Computed values

Experimentally, Ba3GeO5 (tetragonal) has a refractive index of 1.91 (at 589 nm, greatest principal value). At the r2SCAN+D3(BJ)-ATM level, Ba3GeO5 [P-43m] shows a wavenumber of the lowest-lying optical phonon at the Brillouin zone centre (negative if imaginary) of 42.40 cm-1, an average high-frequency dielectric constant of 3.436, a n$_{∞}$ (orientational average) of 1.854 and a linear birefringence (e-ray index minus o-ray index) of 0.000.
According to r2SCAN+rVV10, (C$_{6}$H$_{8}$N$_{4}$)Cl$_{2}$ [C2/m] has a K$_{0}$ of 16 GPa.
At the r²SCAN level, yttrium copper selenide (Y$_{4}$CuSe$_{3}$) [I4/mmm] shows a copper electric field gradient (V$_{zz}$) of 2.61 ×10²¹ V/m², an EFG asymmetry (Cu) of 0.00, a magnitude of the Cu quadrupole coupling constant of 13.9 MHz and a highest NQR transition frequency for Cu of 6.94 MHz.
According to r2SCANh, MnInF3 [P213] has a maximum magnetic moment on an individual atom of 4.27 Bohr magnetons, a spontaneous magnetization of 0.00 T and an energy of the lowest non-ferromagnetic order relative to the ferromagnetic state of -15 meV per magnetic atom.
At the r2SCAN+rVV10 level, lithium neptunium bromide (LiNpBr$_{4}$) [Imma] shows a calculated E$_{gap}$ of 1.88 eV.
According to r2SCAN + SOC, lanthanum copper antimonide (La$_{3}$Cu$_{3}$Sb$_{4}$) [I$\bar{4}$3d] has a r2SCAN-calculated gap including spin-orbit effects of 0.32 eV.
According to r2SCAN+U, Cs2LiCoO4 [Fddd] has a magnitude of the Li quadrupole coupling constant of 0.117 MHz, a highest NQR transition frequency for Li of 0.063 MHz, a cobalt electric field gradient (V$_{zz}$) of -0.88 ×10²¹ V/m², an EFG asymmetry (Co) of 0.37, a magnitude of the Co quadrupole coupling constant of 8.93 MHz and a highest NQR transition frequency for Co of 1.89 MHz.
According to r2SCAN+rVV10, lead platinum bromide (Pb$_{2}$PtBr$_{8}$) [C2/m] has a lead electric field gradient (V$_{zz}$) of 28.8 ×10²¹ V/m² and an EFG asymmetry (Pb) of 0.71.
At the r²SCAN level, lead iron niobium oxide (Pb$_{2}$FeNbO$_{6}$) [Fm$\bar{3}$m] (on the lattice of Pb2AlNbO6) shows a magnetization M of 0.50 μB per atom.
According to HSEsol, magnesium mercury tin arsenide (MgHgSn$_{2}$As$_{4}$) [I$\bar{4}$] has a hole effective mass (harmonic mean over directions) of 0.093 mₑ.
At the HSE level, CuCo4GaSe8 [F-43m] shows a κ$_{L}$ along a at 300 K (HSE06, BTE) of 13.77 W m⁻¹ K⁻¹, a b-axis lattice thermal conductivity at 300 K (HSE06, phonon BTE) of 13.77 W m⁻¹ K⁻¹, a BTE-predicted c-direction phonon thermal conductivity κ$_{ph}$ at 300 K in HSE06 of 13.77 W m⁻¹ K⁻¹, a MFP below which phonons contribute 50% of κ$_{lat}$ at 300 K (HSE06, BTE) of 154.5 nm, a Tr(κ$_{L}$)/3 of the isotope-pure crystal at 300 K from the phonon Boltzmann equation with HSE06 of 14.03 W m⁻¹ K⁻¹ and a fraction of the scattering of heat-carrying phonons arising from four-phonon (4ph) processes in an HSE06 Boltzmann transport calculation at 300 K of 4.2 %.
At the r²SCAN level, the (110) face of Y$_{2}$RuZn$_{4}$ intermetallic [P4/nmm] (YZn$_{2}$ termination above Zn) shows an electron work function of 4.16 eV.
At the GGA-PBEsol level, rubidium potassium magnesium hydride (RbKMgH$_{4}$) [I4mm] shows a wavenumber of the lowest-lying optical phonon at the Brillouin zone centre (negative if imaginary) of 94.81 cm-1, an average high-frequency dielectric constant of 3.348, a n$_{∞}$ (orientational average) of 1.830 and a linear birefringence (e-ray index minus o-ray index) of -0.040.
At the r2SCAN+rVV10 level, barium gallium aluminum selenide (BaGaAlSe$_{4}$) [P4/nbm] shows a V/N of 28.6 A^3/atom.
According to r2SCAN+D3, AuCu3-type UAl$_{3}$ (remark: in its own antiferromagnetic order) has a magnetization M of 0.00 μB per atom.
According to HSE06 + SOC, Zn2SnGeAs4 [I-4] has an intrinsic Seebeck coefficient at 600 K with DOS scattering of -670 μV/K and an intrinsic Seebeck coefficient at 900 K with DOS scattering of -440 μV/K.
According to r²SCAN, Ti3MoAl2 [P4/mmm] (at 4 GPa) has a calculated E$_{gap}$ of 0.00 eV.
At the r²SCAN level, Nb$_{6}$C$_{5}$O [C2/m] shows an oxygen electric field gradient (V$_{zz}$) of -0.90 ×10²¹ V/m², an EFG asymmetry (O) of 0.81, a magnitude of the O quadrupole coupling constant of 0.556 MHz and a highest NQR transition frequency for O of 0.152 MHz.
According to r2SCAN + SOC, conduction-band electrons in BaSi$_{2}$P$_{2}$ [P4$_{2}$mc] (remark: The undoped crystal's own electrons and holes change the coefficient by 10 μV/K or more up to 10¹⁸ per cm³ at 900 K, and the second set's often at heavier doping and lower temperature too. Those values hang on the gap, and on giving electrons and holes the same relaxation time. r2SCAN usually makes a gap too narrow. HSE06 gives these bands a gap of 1.33 eV) has a Seebeck coefficient (1e+18 cm⁻³ doping, 900 K) of -620 μV/K, a Seebeck coefficient (1e+19 cm⁻³ doping, 900 K) of -497 μV/K, a Seebeck coefficient (1e+20 cm⁻³ doping, 900 K) of -301 μV/K and a Seebeck coefficient (1e+21 cm⁻³ doping, 900 K) of -116 μV/K.
At the r²SCAN level, VAu [P4/nmm] shows a formation energy from the elements of -0.10 eV per atom.
According to HSE, C$_{3}$HO$_{6}$Tb [Pnma] (remark: 4f levels left out) has a calculated E$_{gap}$ of 4.99 eV.
According to r²SCAN, α-SrCN$_{2}$(011) (N termination above SrC) has a position of filled surface states above the valence band edge of 0.19 eV, an energy of the lowest unoccupied surface state below the CBM of 0.14 eV and a tensile surface stress τ averaged over in-plane directions of -0.2 N/m.
According to r²SCAN, LaScZnAl [F-43m] has an unscreened Drude plasma energy of 3.30 eV, a lowest bulk plasmon energy of 12.73 eV, a −ε′/ε″ (633 nm) of 0.02, a solar absorptance of an opaque sample of 44 %, a luminous transmittance of a 10 nm thick film of 21 % and a mean imaginary part of the interband dielectric function from 800 to 2500 nm of 27.
At the r2SCAN0 level, P$_{2}$Se$_{5}$ [P2$_{1}$/c] shows a calculated E$_{gap}$ of 3.20 eV.
At the r²SCAN level, the As–C complex ($\mathrm{As_{Si}}$–$\mathrm{C_{Si}}$) in diamond cubic Si shows a binding energy of the complex (energy cost of separating the pair) for $\mathrm{As_{Si}}$[+] + $\mathrm{C_{Si}}$[0] -> ($\mathrm{As_{Si}}$-$\mathrm{C_{Si}}$)[+] of -0.55 eV.
At the r2SCAN+rVV10 with HSE06 band edges level, Cmc21 HfGeTe4(010) on Pnma Sb2Se3(100) shows a valence band offset (HfGeTe$_{4}$ relative to Sb$_{2}$Se$_{3}$) of 0.75 eV and a conduction band offset (HfGeTe$_{4}$ relative to Sb$_{2}$Se$_{3}$) of 0.06 eV.
At the r²SCAN level, Y2ZnAl2 [P4/mbm] shows a shortest Al–Al bond length of 2.65 Å, a shortest Zn–Al bond length of 2.67 Å and a shortest Y–Al bond length of 3.02 Å.
At the GGA-PBEsol level, YNi$_{2}$Ga$_{5}$ intermetallic [Immm] shows a formation energy from the elements of -0.52 eV per atom.
According to r²SCAN, a-Ti$_{20.4}$Hf$_{9.9}$Ta$_{2.6}$O$_{67.1}$ (remark: a learned potential made the glass) has a low-frequency dielectric constant of 25.005.
According to r²SCAN, yttrium nickel silicide (Y$_{3}$NiSi$_{3}$) [Imm2] has an Y-4d N(E$_{F}$) per eV per Y atom of 0.73, a Ni-3d N(E$_{F}$) per eV per Ni atom of 0.46 and a Si-3p N(E$_{F}$) per eV per Si atom of 0.22.
Experiment gives Cs3Fe2Cl9 (P63/mmc) a volume of 28.79 Å³/atom (diffraction). According to r2SCAN+U+rVV10, cesium iron chloride (Cs$_{3}$Fe$_{2}$Cl$_{9}$) [P6$_{3}$/mmc] has a V/N of 28.3 A^3/atom.
At the r²SCAN level, gold oxide (Au$_{3}$O$_{4}$) [P2$_{1}$/c] (remark: metallic, and in good metals electrons carry most of the heat) shows a Pugh ratio (K/G) of 2.80, a longitudinal sound velocity of 3.41 km s⁻¹, a transverse wave speed c$_{T}$ of 1.68 km s⁻¹, a Debye sound velocity v$_{D}$ of 1.89 km s⁻¹, a Debye temperature of 233 K and a minimum lattice thermal conductivity of 0.65 W m⁻¹ K⁻¹.